Computed values

Ta2Nb3CN4 [I4/mmm], (110) slab, 8.8 Å thin film | r2SCAN (remark: doubtful: it includes the strain energy of another functional's geometry) | γ_surf: 1.3 J m⁻²
Zr5GaGe3 [P63/mcm] | r2SCAN | atomic volume: 19 Å³/atom
ordered Zr1.5Ti0.5Al [P-6m2] | r2SCAN | density: 5.32 g/cm^3 | energy relative to competing phases: 44 meV/atom | E_coh: 5.18 eV per atom | D(EF): 0.93 per eV per atom
GaBNP [P3m1], biaxially strained by +3.6% in the (0001) plane | AM05 | calculated minimum direct band gap: 0.284 eV
PbGeTeO6 [P312] | r²SCAN+rVV10 | net magnetic moment μ: 0.0 Bohr magnetons per atom
lead bromoiodide (PbIBr) [Pnma] | PBE | E_form: -0.8 eV per atom
GaHf5N6 [R-3m] | r2SCAN | calculated band gap: 0.0 eV
Ga2PAs [R-3m] | PBEsol | phonon-limited basal-plane resistivity at 300 K: 24.02 μΩ-cm | phonon-limited resistivity along the c axis at 300 K: 23.81 μΩ-cm | λe-ph: 1.198 | electron MFP at 300 K: 3.741 nm
ordered In0.5Al0.5N [P-4m2] | PBEsol | calculated minimum direct band gap: 1.108 eV; vs experimental value: In0.5Al0.5N (alloy, wurtzite, P63mc): optical gap 2.56 eV (film, sputtered on sapphire, degenerate n-type 10^20-10^21 cm-3, Burstein-Moss shifted)
CdSbGaS4 [I-4] | revPBE (remark: doubtful: it includes the strain energy of another functional's geometry) | E_form: -0.3 eV per atom
Rb2Li5B7O14 [Ama2] | r2SCAN | atomic volume: 11 Å³/atom; vs experimental value: volume 10.79 Å³/atom (296 K, diffraction)
W2Ta [P-3m1] | PBEsol | density: 18.74 g/cm^3 | average nearest-neighbor distance: 2.753 angstrom | lattice parameter a: 4.506 angstrom | unit-cell parameter c: 2.765 angstrom | mean distance d_avg of the 8 nearest atoms from the Ta site: 2.766 angstrom
BiScAl2N4 [R-3m], constrained to the YScAl2N4 lattice | PBEsol | average nearest-neighbor distance: 2.134 angstrom | mean distance d_avg of the 6 nearest atoms from the Bi site: 2.459 angstrom
rutile SnO2 [P42/mnm], -1.5% biaxial strain in the (001) plane | rigid-ion Morse (force field) | E_strained − E_unstrained: 7.008 meV/atom | average in-plane normal stress (+ tensile, − compressive): -6.402 GPa
palladium monosulfide (PdS) [P42/mmc], constrained to the PtS lattice | r2SCAN | calculated band gap: 0.0 eV; vs experimental value: PdS (P42/m): band gap 1.6 eV (approximate, n-type)
Ni2C [I4/mcm] | MACE-MPA-0 (machine-learned potential) | atomic volume: 9 Å³/atom
MoIrP [Pnma] | r2SCAN | density: 12.76 g/cm^3 | energy relative to competing phases: 47 meV/atom | E_coh: 5.93 eV per atom | D(EF): 0.19 per eV per atom
Li4Mn5O10 [C2/m] | r²SCAN+U | density: 4.29 g/cm^3 | energy relative to competing phases: 74 meV/atom | D(EF): 0.16 per eV per atom
Rh3In [P63/mmc] | r2SCAN | density: 11.64 g/cm^3 | energy relative to competing phases: 57 meV/atom | E_coh: 4.88 eV per atom | D(EF): 0.62 per eV per atom
Na3AlH4I2 [Cmcm] | PBE | density: 2.10 g/cm^3 | energy relative to competing phases: 46 meV/atom | E_coh: 2.39 eV per atom
ordered Si0.5Ge0.25Sn0.25 [P-4m2], ε_biax = -1.5% in the (001) plane, all other strains zero | PET-OMat-S (machine-learned potential) | E_strained − E_unstrained: 5.114 meV/atom | average in-plane normal stress (+ tensile, − compressive): -2.261 GPa
Hg2SiSe4 [I-4] | r²SCAN+rVV10 | atomic volume: 26 Å³/atom
CaC2-type barium dioxide, at 7.5 GPa | PBEsol | softest optical mode frequency at q = 0 (negative if unstable): 205.7 cm-1 | average lattice thermal conductivity at 300 K: 8.811 W/m·K | κL perpendicular to c at 300 K: 9.023 W/m·K | κL along the c axis at 300 K: 8.388 W/m·K | Tr(κL)/3 at 300 K with zero isotopic mass variance: 8.855 W/m·K
NaAlSeCl2 [Ima2] | r2SCAN | atomic volume: 27 Å³/atom